We ran r2SCAN+rVV10 on Pb7MoS24 (Pm) (remark: the magnetic order is undecided) and found that its site magnetic moment (max.) is 1.19 μB, its saturation magnetization is 0.03 T and its energetic preference for ferromagnetism over the lowest-lying alternative ordering is -4 meV per magnetic atom.
When Gd14Cu13AuO42 (R-3) is calculated with DFT (r2SCAN) (remark: the magnetic order is undecided), the site magnetic moment (max.) is 6.86 μB and the saturation magnetization is 0.00 T.
When CoAg6Sn (P4/nmm) is calculated with DFT (r2SCAN), the site magnetic moment (max.) is 2.14 μB and the modulus of the electron spin polarization P(EF) is 23 %.
When perovskite CaRhO3 (Pnma) is calculated with DFT (r2SCAN), the site magnetic moment (max.) is 0.50 μB, the saturation magnetization is 0.21 T, the modulus of the electron spin polarization P(EF) is 100 % and the energetic preference for ferromagnetism over the lowest-lying alternative ordering is 28 meV per magnetic atom.
When FeRh6B3 (alloy, P63mc) is measured, the saturation moment per atom is 0.36 μB (magnetisation measurement). When FeRh6B3 (Cmc21) is calculated with DFT (r2SCAN), the site magnetic moment (max.) is 3.10 μB, the saturation magnetization is 0.50 T, the modulus of the electron spin polarization P(EF) is 22 % and the energetic preference for ferromagnetism over the lowest-lying alternative ordering is 12.9 meV per magnetic atom.
When LaFeN2 (P3_121) is calculated with DFT (r2SCAN), the site magnetic moment (max.) is 2.92 μB, the saturation magnetization is 0.00 T and the energetic preference for ferromagnetism over the lowest-lying alternative ordering is -716.2 meV per magnetic atom.
We ran r2SCAN+U+rVV10 on Al4Cr5Se12 (P2/m) (remark: the magnetic order is undecided) and found that its site magnetic moment (max.) is 3.61 μB, its saturation magnetization is 0.44 T, its modulus of the electron spin polarization P(EF) is 100 % and its energetic preference for ferromagnetism over the lowest-lying alternative ordering is 0.0 meV per magnetic atom.
We ran r2SCAN+rVV10 on MnBeZn4In12Sn6Sb24 (P1) and found that its site magnetic moment (max.) is 4.25 μB, its saturation magnetization is 0.00 T and its energetic preference for ferromagnetism over the lowest-lying alternative ordering is -4 meV per magnetic atom.
When Fe9Ni2Ga (P-3m1) is calculated with DFT (r2SCAN), the site magnetic moment (max.) is 2.87 μB, the saturation magnetization is 2.13 T, the modulus of the electron spin polarization P(EF) is 71 % and the energetic preference for ferromagnetism over the lowest-lying alternative ordering is 124 meV per magnetic atom.
When MnGa (L1_0, P4/mmm) is measured, the saturation magnetisation is 0.78 T. We ran DFT (r2SCAN) on L10-ordered MnGa and found that its site magnetic moment (max.) is 3.44 μB, its saturation magnetization is 0.00 T, its modulus of the electron spin polarization P(EF) is 0.00 % and its energetic preference for ferromagnetism over the lowest-lying alternative ordering is -72.6 meV per magnetic atom.
When Al3O5 (P-1) is calculated with DFT (r2SCAN), the site magnetic moment (max.) is 0.59 μB, the saturation magnetization is 0.00 T and the energetic preference for ferromagnetism over the lowest-lying alternative ordering is -5 meV per magnetic atom.
We ran r2SCAN+U on CoFeSc2AlO7 (P6_3mc) and found that its site magnetic moment (max.) is 3.78 μB, its saturation magnetization is 0.00 T and its energetic preference for ferromagnetism over the lowest-lying alternative ordering is -135 meV per magnetic atom.
When Ru2VSi (P4/mmm) is calculated with DFT (r2SCAN), the site magnetic moment (max.) is 1.07 μB, the saturation magnetization is 0.00 T, the modulus of the electron spin polarization P(EF) is 0.00 % and the energetic preference for ferromagnetism over the lowest-lying alternative ordering is -5 meV per magnetic atom.
We ran r2SCAN+U on Cr3O5 (C2/c) and found that its site magnetic moment (max.) is 2.24 μB, its saturation magnetization is 1.18 T, its modulus of the electron spin polarization P(EF) is 100 % and its energetic preference for ferromagnetism over the lowest-lying alternative ordering is 14.6 meV per magnetic atom.
When Mn4Co2Bi (Cmcm) is calculated with DFT (r2SCAN), the site magnetic moment (max.) is 3.55 μB, the saturation magnetization is 0.00 T, the modulus of the electron spin polarization P(EF) is 0.00 % and the energetic preference for ferromagnetism over the lowest-lying alternative ordering is -85 meV per magnetic atom.
We ran DFT-PBEsol on Y5FeRh4H30 (R-3m) (remark: the magnetic order is undecided) and found that its site magnetic moment (max.) is 0.74 μB, its saturation magnetization is 0.04 T, its modulus of the electron spin polarization P(EF) is 78 % and its energetic preference for ferromagnetism over the lowest-lying alternative ordering is 0.0 meV per magnetic atom.
We ran hybrid DFT (HSE06) on FeGaTeO6 (P-31c) and found that its site magnetic moment (max.) is 4.14 μB, its saturation magnetization is 0.00 T and its energetic preference for ferromagnetism over the lowest-lying alternative ordering is -17 meV per magnetic atom.
When MgFeGa (Cmcm) is calculated with DFT (r2SCAN), the site magnetic moment (max.) is 2.53 μB, the saturation magnetization is 0.00 T, the modulus of the electron spin polarization P(EF) is 0.00 % and the energetic preference for ferromagnetism over the lowest-lying alternative ordering is -37 meV per magnetic atom.
When CuCrTeO6 (Pnn2) is calculated with r2SCAN+U, the site magnetic moment (max.) is 2.27 μB, the saturation magnetization is 0.13 T and the modulus of the electron spin polarization P(EF) is 100 %.
We ran r2SCAN+rVV10 on LiLaC (P4/mmm) and found that its site magnetic moment (max.) is 0.22 μB, its saturation magnetization is 0.13 T, its modulus of the electron spin polarization P(EF) is 39 % and its energetic preference for ferromagnetism over the lowest-lying alternative ordering is 5 meV per magnetic atom.
We ran r2SCAN+rVV10 on Li2YbGeTe4 (I-42m) (remark: the magnetic order is undecided) and found that its site magnetic moment (max.) is 0.10 μB and its saturation magnetization is 0.00 T.
We ran DFT (r2SCAN) on layered LiTiO2 (R-3m) (remark: the magnetic order is undecided) and found that its site magnetic moment (max.) is 0.65 μB, its saturation magnetization is 0.00 T, its modulus of the electron spin polarization P(EF) is 0.00 % and its energetic preference for ferromagnetism over the lowest-lying alternative ordering is -4 meV per magnetic atom.
When Cu3SnO5 (P21) is calculated with r2SCAN+rVV10, the site magnetic moment (max.) is 0.60 μB and the saturation magnetization is 0.00 T.
When Fe12SiO(OH)26 (Cm) is calculated with r2SCAN+U+rVV10, the site magnetic moment (max.) is 3.51 μB and the saturation magnetization is 0.51 T.